r2SCAN gives AlAuLa2 [No. 123] a density of states at the Fermi energy including spin-orbit interaction of 0.75 per eV per atom.

r2SCAN predicts that BaCu2Se2 [Pnma] has a heat of formation of -1.05 eV atom⁻¹.

r²SCAN+U and HSE06 gives Li2MnF6 [P-3m1] an εs of 7.3.

LDA gives TiS3 [Cmcm] (+1.5% biaxial strain in the (010) plane, other dimensions held) an energy relative to the unstrained structure of 4.343 meV/atom and a mean in-plane stress (negative in compression) of 2.573 GPa.

r²SCAN+rVV10 predicts that C18H15Cl6NO5 [P1] has a volume of 11.3 Å³ per atom. As measured, C18H15Cl6NO5 (P1) has a volume of 11.86 Å³/atom (298 K, diffraction).

r²SCAN+rVV10 gives InSb2Se3 [No. 164] an In 5s partial density of states at the Fermi level per eV per In atom of 0.004, an In 5p partial density of states at the Fermi level per eV per In atom of 0.002, a Sb 5s partial density of states at the Fermi level per eV per Sb atom of 0.002, a Sb 5p partial density of states at the Fermi level per eV per Sb atom of 0.020 and a Se 4p partial density of states at the Fermi level per eV per Se atom of 0.007.

r2SCAN predicts that Al4Cu2LaSi [No. 129] has a plasma energy ħω_p of 4.29 eV, a Fermi-surface rms average of vF of 7.46 ×10⁵ m/s, a bulk resistivity × electron mean free path of 22.7 ×10⁻¹⁶ Ω m², a minimum plasma frequency of 2.65 eV, a maximum plasma frequency of 4.91 eV and a resistivity × MFP along the best axis of 18.5 ×10⁻¹⁶ Ω m².

EAM (force field) gives AuPdTi6 [No. 200] a lowest zone-centre optic mode frequency (negative when imaginary) of 66.49 cm^-1.

r²SCAN+rVV10 predicts that Ag2CdGeTe4 [P-42m] has a net magnetization of 0.00 μB/atom.

r2SCAN predicts that YSeS [No. 139] has a first-neighbor distance r(Y–S) of 2.77 Å and a shortest Se–Se distance of 2.81 Å.

r2SCAN gives LiV3Co4Sb4 [I-42m] an energy above the convex hull of 0.0 meV/atom, a crystal binding energy relative to isolated atoms of 4.03 eV atom⁻¹, a density ρ of 7.68 g/cc and an E_form (SOC) of -0.303 eV atom⁻¹.

rMS-RPBEl gives Pt3Pd [I4/mmm] a volume of 14.9 Å³ per atom.

LDA predicts that ZrIr6Al5 [Cmmm] has a DOS within ~0.4 eV of EF of 0.275 states/eV per atom.

r²SCAN+rVV10 with HSE06 band edges gives ZrW2(111) on a NdAlO3(0001) substrate, lattice match 3 (remark: this method failed a lab check: a barrier's change between two metals on one substrate; 4f levels left out) a barrier height ΦBn of 1.62 eV and a barrier height ΦBp of 4.06 eV.

r²SCAN with HSE06 band edges gives interstitial Ag in alpha-quartz SiO2 [P3221] (in the growth that favours it most) (remark: further charges may be stable) an E_form at the VBM (q = +2) of -1.63 eV, an E_form at the VBM (q = +1) of -1.14 eV, an E_form at the VBM (q = 0) of 4.89 eV and an E_form at the VBM (q = -1) of 10.84 eV.

r2SCAN gives NaMg3AlMo5O20 [P-1] a C44 of 27.3 GPa, a C55 of 27.3 GPa, a C66 of 26.0 GPa, a C14 of -0.3 GPa, a C15 of 1.7 GPa and a C16 of 1.6 GPa.